Simulation summary

formula, symmetry, system, functional, remark, result
monoclinic HfTe3 (001)/tetragonal InBi (001) stack, -, -, r2SCAN+rVV10, -, work of separation 0.305 J/m²; shortest distance across 3.43 Å; contact potential 0.631 eV
cinnabar-type HgSe, No. 154, "In_Hg, in the growth environment that most promotes this defect", r2SCAN+rVV10 with HSE06 band edges, further charges may be stable, formation energy with Fermi level at valence band top (charge +1) -0.65 eV; formation energy with Fermi level at valence band top (charge 0) 0.76 eV
MnFeSi4, No. 123, -, r2SCAN meta-GGA, -, energy of formation -0.20 eV/atom
K4PaPu3Te8, No. 166, -, r2SCAN+rVV10, -, site moments (Pa) 1.16 μB; site moments (Pu) 5.16 μB
ZnInGaO4, R3m, Ti on Zn's site, r2SCAN with HSE06 band edges, further charges may be stable, transition level above valence band (+2/+1) 2.90 eV; transition level below conduction band (+2/+1) 0.11 eV; transition level below conduction band (+1/0) 0.03 eV
Ba2BiInS5, No. 36, "In_Bi, in the growth environment that most promotes this defect", r2SCAN+rVV10 with HSE06 band edges, further charges may be stable, formation energy with Fermi level at valence band top (charge 0) 0.22 eV; formation energy with Fermi level at valence band top (charge -2) 4.69 eV
Ga(010) on MoB(112) (α-MoB structure), -, -, r2SCAN+rVV10, -, work of separation 2.59 J/m²; work of adhesion (at most twice the metal's surface energy) 2.59 J/m²; contact angle 16 degrees; spacing 1.75 Å
ZrCr5P3, P21/m, -, r2SCAN meta-GGA, -, interband ε2 (0.5 eV) 57; interband ε2 (0.75 eV) 46; interband ε2 (1 eV) 41; interband ε2 (1.25 eV) 35; interband ε2 (1.5 eV) 30; interband ε2 (2 eV) 25
cubic AuZn (110)/orthorhombic YFeO3 (100) stack, -, -, r2SCAN+rVV10, -, shortest distance across 1.94 Å; interface dipole 0.768 eV
SrCa2O3, No. 164, -, "a hybrid's calculation of manganese's light (HSE06 ΔSCF on r2SCAN+U's structure, scaled to measurement)", -, energy of Mn²⁺'s emission 2.163 eV
La4Ni3O10, No. 64, -, r2SCAN+U, -, unscreened plasma energy of free electrons 2.05 eV; least unscreened plasma energy over polarisations 0.19 eV; lowest plasmon 11.99 eV; sunlight absorbed by an opaque piece 78 %; daylight through a 10 nm film 83 %; width of hyperbolic range 0.33 eV
CrCoRh2, No. 139, -, r2SCAN meta-GGA, -, magnetisation 0.049 T; spin polarisation at Fermi level -37 %
Al2SSe2, No. 109, -, GLLB-SC, -, hole mass (harmonic mean over directions) 0.569 m_e
BiCd2PaO6, R3, -, HSE06 hybrid DFT, -, computed band gap 3.65 eV
Na2AcBiSe4, No. 10, -, DFT (PBEsol), -, volume 28.0 Å³/atom
TaZrSTe3, P3m1, -, r2SCAN+rVV10, -, bulk modulus 32 GPa
FeTaO4, Pbcn, at 600 K, r2SCAN+U, -, frequency below which heat is carried (50%) 66 cm-1; frequency below which heat is carried (90%) 253 cm-1
Ti6Al2O, No. 225, -, HSE06 hybrid DFT, -, energy of formation -0.90 eV/atom
PtPdSe4, No. 14, "(001) biaxial strain, ε = +4.5%", r2SCAN+rVV10, -, computed band gap 0.00 eV
Pd9Si2, No. 62, -, r2SCAN meta-GGA, without LO-TO splitting, top optical phonon 395 cm-1
Ba4SiP4, No. 218, absolute temperature 600 K, r2SCAN+rVV10, -, median free path (heat carriers) 44 nm; median speed (heat carriers) 2.1 km/s; median lifetime (heat carriers) 20 ps
ordered RbMgAs0.5Sb0.5, No. 99, -, HSE06 hybrid DFT, -, computed smallest direct gap 1.666 eV
Au2F, C2, -, r2SCAN meta-GGA, -, mean interband ε2 from 800 to 2500 nm 4.3
Rb2NaHoF6, I4/m, -, r2SCAN+SOC, -, net moment 0.40 μB/atom
Pt2GaSn, Pnma, -, r2SCAN meta-GGA, -, colour CIELAB (L*) 78; colour CIELAB (a*) 1; colour CIELAB (b*) 4; colour CIELAB (C*) 5
In2Te, No. 164, -, HSE06+D3, -, volume 28.6 Å³/atom
AcAgO2, P63/mmc, -, r2SCAN meta-GGA, -, distance to the next valence band 0.03 eV
CrO(PO4), No. 85, -, r2SCAN+U+rVV10, -, energy above hull 37 meV/atom; density 3.55 g/cm³
jarosite-type RbFe3(SeO4)2(OH)6, -, -, r2SCAN+U, -, gap slope with pressure -24.0 meV/GPa; computed gap slope with log volume 1.04 eV; computed least direct gap slope with log volume 1.16 eV; log moment slope with log volume 0.04; hydrostatic bulk modulus 43.5 GPa
AgCu2SbS4, I-42m, (112) surface, r2SCAN+rVV10, -, surface energy 0.49 J/m2
BiGaO3, No. 8, -, r2SCAN meta-GGA, signs depend on the cell's orientation, ions' part of the Pockels coefficient (r62) 16.1 pm/V; ions' part of the Pockels coefficient (r11) 12.4 pm/V; ions' part of the Pockels coefficient (r42) -12.8 pm/V; ions' part of the Pockels coefficient (r21) 10.9 pm/V; ions' part of the Pockels coefficient (r33) -1.74 pm/V; ions' part of the Pockels coefficient (r31) 2.24 pm/V
BaPmAgTe3, No. 63, -, r2SCAN+rVV10, -, energy of formation -1.51 eV/atom